Computed values

Crystal & Space group & System & Method & Remark & Result & measured \\
\hline
CuPtAsS₂ & Cmc2₁, orthorhombic & mobile holes (h⁺) & r²SCAN+SOC & The undoped crystal's own electrons and holes change the coefficient by 10 μV/K or more up to 10²⁰ per cm³ at 300 K, up to 10²⁰ at 600 K and up to 10²¹ at 900 K, and the second set's often at heavier doping and lower temperature too. Those values, of which some even have their sign reversed, hang on the overlap, and on giving electrons and holes the same relaxation time. r2SCAN can close a real gap. HSE06 gives these bands a gap of 0.43 eV & Seebeck coefficient at 600 K (doping 1e+18 per cm³) -40 μV/K; Seebeck coefficient at 600 K (doping 1e+19 per cm³) -35 μV/K; Seebeck coefficient at 600 K (doping 1e+20 per cm³) 22 μV/K; Seebeck coefficient at 600 K (doping 1e+21 per cm³) 75 μV/K & - \\
Cs₂Rb₂OAt₂ (100) surface & I4/mmm, tetragonal & thickness t = 11.3 Å & HSE & - & theoretical smallest direct gap 1.953 eV & - \\
Mg₂RuB₆ & Pbam, orthorhombic & - & r²SCAN & - & wavelength (dip in reflectance) 610 nm; reflectance (dip in reflectance) 36 % & - \\
bixbyite In₂O₃ & - & Be-on-In substitution (BeIn), Wyckoff position 24d at (0.28, 0, 0.25) & r²SCAN with HSE06 band edges & - & transition level above valence band (0/-1) 1.37 eV; transition level below conduction band (0/-1) 1.23 eV & - \\
Sr2CaTi3Si3 & P63/mcm & - & r²SCAN & - & volume 24.3 Å³/atom & - \\
Pm-3m PrHg(100) on Pca21 Bi2MoO6(100) & - & - & r²SCAN+rVV10 & - & shortest distance across 2.22 Å; interface dipole -1.93 eV & - \\
MnFe5PtCo & Amm2 & at 2.5 GPa & GGA-PBEsol & - & density of states within about 0.2 eV of the Fermi level 0.820 states/eV per atom; spin polarisation near the Fermi level 9.59 %; largest spin moment on one atom 2.792 μB & - \\
CrSO4 & C2/c & - & HSE & - & onset of strong absorption (10 per μm) 5.334 eV; reflectance at 589 nm 5.923 %; refractive index at 589 nm 1.643; extinction coefficient at 589 nm 0.000; refractive index at 193 nm 1.731; extinction coefficient at 193 nm 0.000 & - \\
L10 NbIr(101)/rhombohedral CaMgC₂O₆(10-11) junction & - & - & r²SCAN+rVV10 & this method failed a lab check: work of separation & work of separation 0.83 J/m² & - \\
FeNi₄ & Immm, orthorhombic & - & PET-OMat-S (machine-learned potential) & - & formation energy -0.04 eV/atom & - \\
Li₃Ag₃In₂Al₄Se₁₂ & I-4, tetragonal & - & GGA-PBEsol & - & mean electron effective mass 0.18 m_e & - \\
Hf₄PdPt₃Ge₄ & P-43m, cubic & - & HSE & - & lowest optical phonon at the zone centre (negative if imaginary) 99.90 cm⁻¹ & - \\
Ag₂HfWO₆ & R-3, rhombohedral & - & r²SCAN+D3(BJ) & - & mean electron effective mass 0.52 m_e & - \\
BaIrV₂O₈ & P-3, trigonal & - & HSE & - & theoretical band gap 1.27 eV & - \\
K₂GeCl₆ & I4/m, tetragonal & [100]–[001] shear strain: +1.5% & GW (G₀W₀@PBEsol) & - & theoretical smallest direct gap 4.585 eV & - \\
KZnF₃ & P6₃/mmc, hexagonal & - & GGA-PBEsol & - & volume 13.8 Å³/atom & KZnF3 (Pm-3m): volume = 13.29 Å³/atom (diffraction) \\
Sc4Pd3Ag & P4/mmm & - & r²SCAN & - & formation energy -0.75 eV/atom & - \\
Y₄ZnInAl₂ & R-3m, rhombohedral & - & r²SCAN & - & electrons per atom (filled shells, In 5p) 2.2; band centre from the Fermi level (filled shells, In 5p) -2.31 eV; electrons per atom (filled shells, Al 3p) 2.3; band centre from the Fermi level (filled shells, Al 3p) -1.99 eV & - \\
La₂PdPtSn₄ & Amm2, orthorhombic & - & r²SCAN & - & states at Fermi level with spin-orbit coupling 0.42 per eV per atom & - \\
MgTiNi₂ & Fm-3m, cubic & - & LDA & - & lowest optical phonon at the zone centre (negative if imaginary) 142.0 cm⁻¹ & - \\
B₂S₂O₉ & C2, monoclinic & +1% (001) biaxial strain & HSE06+D3 & - & volume 11.0 Å³/atom & - \\
Ti₄TaGe₃ & I4/mcm, tetragonal & - & r²SCAN & - & interband ε2 (0.5 eV) 65; interband ε2 (0.75 eV) 40; interband ε2 (1 eV) 28; interband ε2 (1.25 eV) 26; interband ε2 (1.5 eV) 20; interband ε2 (2 eV) 17 & - \\
MgMn₂O₄ & Imma, orthorhombic & - & r²SCAN+U & - & mean Bader charge (Mg) 1.75 e; mean Bader charge (Mn) 1.76 e; mean Bader charge (O) -1.32 e & - \\
WCoRu2 & P4/mmm & - & r²SCAN & - & unscreened plasma energy of free electrons 5.05 eV; least unscreened plasma energy over polarisations 4.44 eV; lowest plasmon 10.60 eV; plasmonic quality −ε1/ε2 at 633 nm 0.09; sunlight absorbed by an opaque piece 31 %; daylight through a 10 nm film 8 % & - \\